## rutile CoF2(100) deposited on tetragonal Ga2AsP(100) [zincblende (110)]
r2SCAN+rVV10 with HSE06 band edges results
valence band step from Ga2AsP to CoF2: -2.14 eV
conduction band step from Ga2AsP to CoF2: 1.07 eV

## tetragonal Au5InTe (P4/mmm, no. 123)
r2SCAN results
ε_2 at 0.5 eV excluding the intraband (Drude) term: 93
ε_2 at 0.75 eV excluding the intraband (Drude) term: 63
ε_2 at 1 eV excluding the intraband (Drude) term: 37
ε_2 at 1.25 eV excluding the intraband (Drude) term: 29
ε_2 at 1.5 eV excluding the intraband (Drude) term: 20
ε_2 at 2 eV excluding the intraband (Drude) term: 13

## tungstenite (WS2) (P63/mmc, no. 194), vacancy–hydrogen defect pair (V_S–H_i)
HSE06 results
remark: shallow levels aren't counted
highest charge state in which the defect is stable: 1 e
lowest stable charge state q_min: -1 e

## SrAgBiTe3 (P21/m)
r2SCAN+rVV10 results
46 component of the elastic stiffness tensor in Voigt notation: -0.7 GPa

## tetragonal BaS3 (P-421m, no. 113), +1.5% biaxial strain in (001), no Poisson relaxation
LDA results
calculated band gap E_g: 1.2 eV
lab value: BaS3 (P-421m): optical gap 2.6 eV (give or take 0.1, at room temperature, from a Tauc plot of transmittance, on a polycrystalline film)

## a-Al2O3 covered by crystalline NbV, interfacial oxygen 4.5 nm⁻²
r2SCAN with HSE06 band edges results
remark: a learned potential made the glass; doubtful
hole injection barrier: 4.002 eV

## rhombohedral Ag2PbSnCl6 (R3, no. 146)
r2SCAN shifted to the HSE06 gap + SOC results
ordinary refractive index at 589 nm: 2.16
n_c(589 nm): 2.08

## KTaO3 (Pm-3m), +1% biaxial strain in the (110) plane
HSE06 results
remark: doubtful
hole eff. mass (directional harmonic avg.): 1.448 m₀

## BaIrO5 (P-1)
r2SCAN results
m_e*: 3.30 m₀

## tetragonal LaPd7Bi2 (I4/mmm, no. 139)
r2SCAN results
principal component of the electric field gradient at the lanthanum site: -4.65 ×10²¹ V/m²
La quadrupolar asymmetry parameter η_Q: 0.00
magnitude of the La quadrupole coupling constant: 23.2 MHz
highest ν_NQR(La): 4.96 MHz
principal component of the electric field gradient at the bismuth site: -16.6 ×10²¹ V/m²
Bi quadrupolar asymmetry parameter η_Q: 0.00

## TiTa2B6 (P6/mmm)
r2SCAN results
formation energy from the elements: -0.8 eV per atom

## Ca2Ni4AlP3 (P-4m2)
r2SCAN results
closest Ni–P contact distance: 2.27 Å
closest Ni–Al contact distance: 2.35 Å
closest Ca–P contact distance: 2.95 Å

## Ta2N (P-31m), +1.5% biaxial strain in the (0001) plane, other dimensions held
PBEsol results
N(E) within ~0.2 eV of E_F: 0.361 states/eV per atom
energy relative to the unstrained structure: 11.74 meV/atom
mean in-plane stress σ_∥ (positive = tensile): 9.574 GPa

## monoclinic MnFeP4O12 (C2/c, no. 15)
r2SCAN+U results
mean phonon frequency ⟨ω⟩ for Mn atoms: 187 cm⁻¹
mean phonon frequency ⟨ω⟩ for Fe atoms: 207 cm⁻¹
mean phonon frequency ⟨ω⟩ for P atoms: 641 cm⁻¹
mean phonon frequency ⟨ω⟩ for O atoms: 526 cm⁻¹

## monoclinic TaAs2(100) covered by CaCu5-type YCo5(10-10)
r2SCAN+rVV10 results
work per unit area to separate the interface into two free surfaces: 2.95 J m-2
shortest interfacial contact distance: 2.25 Å
Φ(YCo5) − Φ(TaAs2): -0.08 eV

## 83SnO2–17Ga2O3 glass (mol%)
r2SCAN+rVV10 results
remark: a learned potential made the glass
density ρ: 6.227 g cm⁻³
Young's modulus of elasticity: 126.691 GPa
mean coordination of the cations: 5.562
average nearest-neighbor bond length: 2.031 Å
formation energy per atom (E_form): -1.793 eV per atom

## tetragonal BaCuTeF (P4/nmm, no. 129)
AFQMC on cohesion (against r2SCAN+rVV10) results
ΔE_coh (AFQMC − DFT): -0.29 eV per atom

## WC-type MoN
r2SCAN results
root mean square Fermi velocity: 6.70 10⁵ m/s
plasma frequency ω_p along a: 7.36 eV
intraband plasma frequency for b-axis polarisation: 7.36 eV
unscreened plasma frequency along c: 8.67 eV

## tetragonal Yb4As2O (I4/mmm, no. 139)
r2SCAN results
closest Yb–O contact distance: 2.25 Å
closest Yb–As contact distance: 2.92 Å

## WGe2 (I4/mmm), +2.4% biaxial strain in the (001) plane
PBEsol results
mean atomic volume: 15 Å³ per atom

## monoclinic ordered Ga0.125Al0.875N (Cm, no. 8), carbon on the nitrogen site (CN), 2a position with (x, y, z) = (0.81, 0, 1)
HSE06 results
(+1/+3) charge transition level above the VBM: 0.10 eV
(+1/+3) charge transition level below the CBM: 5.13 eV
(0/+1) charge transition level above the VBM: 0.64 eV
(0/+1) charge transition level below the CBM: 4.59 eV
(-1/0) charge transition level above the VBM: 1.55 eV
(-1/0) charge transition level below the CBM: 3.68 eV

## tetragonal Ti4IrAg (P4/mmm, no. 123)
MS0 results
formation energy from the elements: -0.4 eV per atom

## trigonal Ti4CP2N (P-3m1, no. 164)
r2SCAN results
closest Ti–N contact distance: 2.15 Å
closest Ti–C contact distance: 2.17 Å
closest Ti–P contact distance: 2.49 Å

## monoclinic Sn2As2Te5 (Cm, no. 8)
HSE06 results
calculated band gap E_g: 0.4 eV